{"compound": "cubic Ba₂HfSiO₆", "space_group": "Fm3̄m", "method": "HSE", "computed VBM–CBM gap [eV]": 5.75}
{"compound": "tetragonal BaCr₂Bi₂", "space_group": "I4/mmm", "method": "r²SCAN+rVV10", "volume per atom [Å³ per atom]": 28.5}
{"compound": "InSe: monolayer InSe with 1 Au and 2 O added, and 1 Se removed, structure ecfc3b", "method": "PBEsol", "energy change from the start [eV]": -3.29}
{"compound": "orthorhombic CdZnGeS₄", "space_group": "Imma", "method": "PET-MAD-S 1.6+D3(BJ) (machine-learned potential)", "volume per atom [Å³ per atom]": 19.9}
{"compound": "orthorhombic KTb₂CuS₄", "space_group": "Cmcm", "method": "PBEsol, harmonic", "maximum lattice vibrational frequency at the PBEsol level [cm^-1]": 335, "PBEsol frequency of the most unstable phonon mode (negative, or 0 if no mode is unstable) [cm^-1]": 0, "lowest Γ-point optical phonon frequency (PBEsol, negative if imaginary) [cm^-1]": 35, "normalized first moment of the Cu partial phonon DOS (PBEsol) [cm^-1]": 127, "one-dimensional root mean square displacement of copper atoms at 298 K (PBEsol) [Å]": 0.106, "one-dimensional root mean square displacement of copper atoms at 0 K (PBEsol) [Å]": 0.0493}
{"compound": "rhombohedral Li₂Y₃CuGe₃", "space_group": "R3m", "method": "r²SCAN", "volume per atom [Å³ per atom]": 19.6}
{"compound": "triclinic POBr₉", "space_group": "P1̄", "method": "r²SCAN+D4", "computed E_P at the smallest direct gap [eV]": 0.00}
{"compound": "cubic LiCrS", "space_group": "F4̄3m", "method": "HSE", "maximum atomic magnetic moment μ_max [Bohr magnetons]": 3.86, "magnetisation μ_0M [T]": 0.00}
{"compound": "tetragonal CaCu₂Si₂", "space_group": "I4/mmm", "method": "linear response in PBEsol", "electron-phonon coupling constant λ": 0.26}
{"compound": "hexagonal Y₂O₂S", "method": "r²SCAN", "volume per atom [Å³ per atom]": 16.4}
{"compound": "orthorhombic SmPdSn", "space_group": "Pnma", "method": "r²SCAN", "ΔH_f [eV atom⁻¹]": -0.99}
{"compound": "monoclinic RbInClF", "space_group": "Cc", "method": "r²SCAN", "volume per atom [Å³ per atom]": 29.9}
{"compound": "trigonal ordered AlP₀.₅Sb₀.₅", "space_group": "P3m1", "system": "under an applied pressure of 2 GPa", "method": "GGA-PBE", "computed VBM–CBM gap [eV]": 0.32}
{"compound": "hexagonal ScPtGa", "space_group": "P6̄2m", "method": "r²SCAN", "ΔH_f [eV atom⁻¹]": -1.15}
{"compound": "EuAl2Ge2", "space_group": "P-3m1", "method": "r²SCAN", "compression modulus [GPa]": 63}
{"compound": "tetragonal CaGaN", "space_group": "P4/nmm", "method": "optB86b-vdW", "volume per atom [Å³ per atom]": 15.8, "measured": "volume = 16.05 Å³/atom (diffraction)"}
{"compound": "orthorhombic YIrGe₂", "space_group": "Immm", "method": "r²SCAN", "density [g cm⁻³]": 9.35, "energy relative to competing phases [meV atom⁻¹]": -29, "energy of cohesion [eV atom⁻¹]": 5.63, "DOS at E_F [per eV per atom]": 0.29}
{"compound": "monoclinic CuMgTeSe₃", "space_group": "P2₁", "method": "r²SCAN", "ΔH_f [eV atom⁻¹]": -0.48}
{"compound": "rock-salt CaO", "space_group": "Fm-3m", "system": "+3% uniaxial strain along [001]", "method": "GGA-PBEsol", "minimum optical phonon frequency ω_min at the Γ point (imaginary modes negative) [cm^-1]": 196.6}
{"compound": "HfFeSi2", "space_group": "Immm", "method": "r²SCAN", "remark": "the magnetic order is undecided", "maximum atomic magnetic moment μ_max [Bohr magnetons]": 1.81, "magnetisation μ_0M [T]": 0.12, "magnitude of the spin polarization at the Fermi level [%]": 4, "min(E_non-FM) − E_FM [meV per magnetic atom]": -7}
{"compound": "cubic C", "space_group": "Fd3̄m", "method": "SCC-DFTB (tight binding)", "computed smallest valence-to-conduction band gap at the same k-point [eV]": 6.935, "measured": "smallest direct gap = 7.2 eV (diamond, 298 K)"}
{"compound": "NaLiPt2Zn4", "space_group": "P4/mmm", "method": "r²SCAN", "density [g cm⁻³]": 9.73, "energy of cohesion [eV atom⁻¹]": 2.94, "DOS at E_F [per eV per atom]": 0.29}
{"compound": "rhombohedral CdCN₂", "space_group": "R3̄m", "method": "r²SCAN", "remark": "doubtful", "hole eff. mass (directional harmonic avg.) [m0]": 0.858}
{"compound": "cubic TlBa₂PbO₆", "space_group": "Fm3̄m", "system": "wavelength: 633, thickness: 200", "method": "PBEsol, from the optical spectrum", "free-carrier plasma energy [eV]": 2.92}
{"compound": "orthorhombic CeIrAl", "space_group": "Pnma", "method": "r²SCAN", "volume per atom [Å³ per atom]": 19.7}
{"compound": "Mn(NH2)2", "space_group": "Ibam", "method": "r²SCAN", "magnetization M [μ_B/atom]": 0.00}
{"compound": "cubic LiIrAl₂", "space_group": "Fm3̄m", "method": "GGA-PBE", "modulus of rigidity [GPa]": 62, "Young's modulus (Y) [GPa]": 162}
{"compound": "trigonal Al₃N₂P", "space_group": "P3m1", "method": "GGA-PBEsol", "Vickers hardness (empirical model) [GPa]": 8.966, "aggregate compressional wave velocity V_P [km s⁻¹]": 8.437, "shear sound speed (polycrystalline) [km s⁻¹]": 4.497, "Debye temperature Θ_D from the average sound velocity [K]": 633.1}
{"compound": "tetragonal LaRh₂Si₂N", "space_group": "I4/mmm", "method": "r²SCAN", "density [g cm⁻³]": 7.24, "energy relative to competing phases [meV atom⁻¹]": -19, "energy of cohesion [eV atom⁻¹]": 6.09, "DOS at E_F [per eV per atom]": 0.34}
{"compound": "trigonal CaMg₂Sb₂", "space_group": "P3̄m1", "method": "GGA-PBEsol", "minimum optical phonon frequency ω_min at the Γ point (imaginary modes negative) [cm^-1]": 77.49, "lattice thermal conductivity (κ_xx + κ_yy + κ_zz)/3 at 300 K [W/m-K]": 5.054, "lattice thermal conductivity perpendicular to the c axis at 300 K [W/m-K]": 5.048, "c-axis phonon thermal conductivity κ_ph at T = 300 K [W/m-K]": 5.068, "isotropic average of the lattice thermal conductivity tensor at 300 K in the absence of isotopic disorder [W/m-K]": 5.109, "measured": "thermal conductivity = 4.55 W/(m K) (polycrystal, 295 K, laser flash)"}
{"compound": "KPtPb", "space_group": "P213", "method": "r²SCAN", "density [g cm⁻³]": 7.48, "energy of cohesion [eV atom⁻¹]": 3.39, "DOS at E_F [per eV per atom]": 0.42}
{"compound": "tetragonal KAlGeO₄", "space_group": "I4̄", "method": "r²SCAN", "modulus of rigidity [GPa]": 22.5, "Young's modulus (Y) [GPa]": 59}